With r2SCAN meta-GGA, we obtain for RuRh2Ga3 in P4/mmm a nearest-neighbour bond length d(Ru–Ga) of 2.57 angstrom and a nearest-neighbour bond length d(Rh–Ga) of 2.59 angstrom.
Calculations on TiRhPt6 in P4/mmm with r2SCAN meta-GGA yield a theoretical VBM–CBM gap of 0.0 eV.
With r2SCAN meta-GGA, we obtain for weberite-type Y3TaO7 in C2221 a cohesive energy with SOC of 7.32 eV/atom.
With r²SCAN+rVV10 with HSE06 band edges, we obtain for hexagonal V2AlC(0001) on top of tetragonal NdOBr(001) (remark: this method failed a lab check: a barrier's change between two metals on one substrate; 4f levels left out) a Schottky barrier Φ_n of 1.64 eV and a Schottky barrier Φ_p of 3.86 eV.
Calculations on Tl3AsSe3 (thallium arsenic selenide) in R3m (at 1.5 GPa) with r2SCAN meta-GGA yield an average volume per atom of 28 Å3/atom. Experimentally, Tl3AsSe3 (R3m) at ambient pressure has a volume of 28.50 Å³/atom (diffraction).
Calculations on Ba4CuAuSb2 in P4/mmm (on the lattice of Ba4CuAuAs2) with rSCAN yield a hole eff. mass (directional harmonic avg.) of 0.132 m_0.
Calculations on LaCu3O6 in Imma with r2SCAN meta-GGA yield an average volume per atom of 13 Å3/atom.
Calculations on Ti on Al's site in Ca3Al2Si3O12 in Ia-3d with r²SCAN with HSE06 band edges yield a free-to-bound emission linewidth at 300 K (hole capture in charge state 0) of 0.76 eV.
Calculations on Mg2ZnHg4Te7 in R3m with PET-MAD-S 1.6 (machine-learned potential) (remark: without LO-TO splitting) yield an ω_max(Γ) of 273 cm⁻¹.
With r2SCAN meta-GGA, we obtain for Ti3CrAl2 in Cmmm a 450 nm reflectance of 56 %, a 550 nm reflectance of 59 %, a 633 nm reflectance of 58 % and a 650 nm reflectance of 59 %.
Calculations on neutral S on the Se site (S_Se) (site 3 of 3) in Nb2SSe3 in P-6m2 (supercell of 36 atoms) with rVV10 yield a density of electronic states g(E) within roughly 0.4 eV on either side of the Fermi level of 0.753 states/eV per atom.
With HSE06 + SOC, we obtain for NbPtGa in F-43m a σ/τ at zero doping and T = 600 K of 0.0010 ×10¹⁸ per Ω m s and a σ/τ at zero doping and T = 900 K of 0.040 ×10¹⁸ per Ω m s.
With DFT (PBEsol), we obtain for FeB2 (iron diboride) in Pnma (at 15 GPa) a lowest ω_opt(Γ) (< 0 if imaginary) of 272.1 cm⁻¹, a lattice thermal conductivity at 300 K, averaged over x, y and z of 69.69 W/mK and a mean κ_lat of the monoisotopic crystal at T = 300 K of 72.86 W/mK.
Calculations on orthorhombic ZrGe2(001) deposited on orthorhombic FeP2(001) with r²SCAN+rVV10 yield a shortest film–substrate distance of 2.30 angstrom and an interface dipole potential step ΔV of -0.74 eV.
With DFT (PBEsol), we obtain for Sc2GaAl2N5 in I-4m2 (on the lattice of In2GaAl2N5) a theoretical VBM–CBM gap of 2.4 eV.
Calculations on K2HgCdBr6 in R3 with r²SCAN+rVV10 yield a Br 4p orbital occupancy per atom of 5.6 and an occupied Br 4p band centre relative to the VBM of -1.42 eV.